Computed values

r2SCAN+rVV10 run on laitakarite (Bi4Se3) (R-3m), dilute Sb solute (remark: it replaces Bi; with a chemical potential of 0.0 eV for the replaced atom) finished: ΔH_sol (elemental solute reference) = -0.01 eV
DFT-r2SCAN run on PdAg4Au7 (P-1, #2) finished: bulk elastic modulus = 138 GPa
DFT-r2SCAN run on La2TiZnAs2O2 (P-4m2, #115) finished: worst-axis resistivity scaling figure of merit ρ0 × λ = 493 ×10⁻¹⁶ Ω m²
HSE06+SOC run on AgCuIn2Te4 (I-42m, #121) finished: intrinsic carrier concentration at room temperature = 8.9e+13 cm^-3, intrinsic carrier concentration at 600 K = 5.3e+16 cm^-3, intrinsic carrier concentration at 900 K = 7.2e+17 cm^-3
DFT-r2SCAN run on CsNaAgF6 (C2, #5) finished: E_VBM − E_VBM(opposite spin) = 0.98 eV, spin splitting between the conduction band edges = 0.30 eV
DFT-r2SCAN run on LuTiTaO6 (P2_1/c, #14), (10-1) face finished: γ_surf = 1.36 J m-2
DFT-r2SCAN run on NH4Ho(SO4)2·H2O (P21/c) finished: cell volume per atom = 9.9 Å3/atom; vs experiment: volume 10.07 Å³/atom (296 K, diffraction)
an estimate of Ce³⁺'s light (r2SCAN+U ΔSCF and a learned potential's force constants, scaled to measurement) run on pyrochlore Y2Ge2O7 (Fd-3m, #227) finished: estimated Ce³⁺ 5d→4f emission energy = 2.81 eV
DFT-r2SCAN run on ThIr2Si2 (I4/mmm) finished: cell volume per atom = 17.1 Å3/atom
DFT-r2SCAN run on SbP2O6 (Cmcm) finished: 450 nm reflectance = 10 %, 550 nm reflectance = 8 %, 633 nm reflectance = 8 %, 650 nm reflectance = 8 %
DFT-r2SCAN run on AgCuGaF6 (C2/c) finished: square root of the per-axis mean-square displacement (MSD) of Ag at 298 K = 0.132 Å, square root of the per-axis mean-square displacement (MSD) of Cu at 298 K = 0.121 Å, square root of the per-axis mean-square displacement (MSD) of Ga at 298 K = 0.113 Å, square root of the per-axis mean-square displacement (MSD) of F at 298 K = 0.145 Å
DFT-r2SCAN run on Ca2Ag5Al5 (Pmmm) finished: modulus of rigidity (G) = 47.9 GPa, elastic modulus (E) = 120 GPa, Poisson's ratio = 0.25, ρ = 5.39 g cm⁻³, bulk modulus under hydrostatic loading = 79.9 GPa, universal anisotropy factor AU = 0.09